Computed values

r2SCAN + SOC gives Ru2Ge3 in Pbcn a band gap E_g including spin-orbit coupling (r2SCAN) of 0.53 eV. In the lab, it shows a band gap of 0.52 eV (orthorhombic, resistivity vs temperature).
r2SCAN + SOC gives ordered BeGeAs1.5P0.5 in C2, No. 5 a band gap E_g including spin-orbit coupling (r2SCAN) of 0.85 eV.
r2SCAN + SOC predicts that Cs2Pd3Te4 in Fmmm, No. 69 has a band gap E_g including spin-orbit coupling (r2SCAN) of 0.73 eV.
r2SCAN + SOC predicts that KCa2Nb3O10 in P21/m has a band gap E_g including spin-orbit coupling (r2SCAN) of 2.47 eV. Measurements on it find an optical gap of 3.5 eV (at an unstated temperature).
r2SCAN + SOC predicts that R-niobium pentoxide has a band gap E_g including spin-orbit coupling (r2SCAN) of 2.73 eV. Experiment gives Nb2O5 (U3O8 type) a band gap of 3.3 eV.
r2SCAN + SOC predicts that NH4BC4N4 in I41/a has a band gap E_g including spin-orbit coupling (r2SCAN) of 6.58 eV.
r2SCAN + SOC predicts that BaB4O7 in Pnma has a band gap E_g including spin-orbit coupling (r2SCAN) of 7.21 eV.
r2SCAN + SOC gives SnS2 (tin disulfide) in P6_3/mmc, No. 194 a band gap E_g including spin-orbit coupling (r2SCAN) of 1.74 eV. Measurements on SnS2 (P-3m1) find a band gap of 2.17 eV.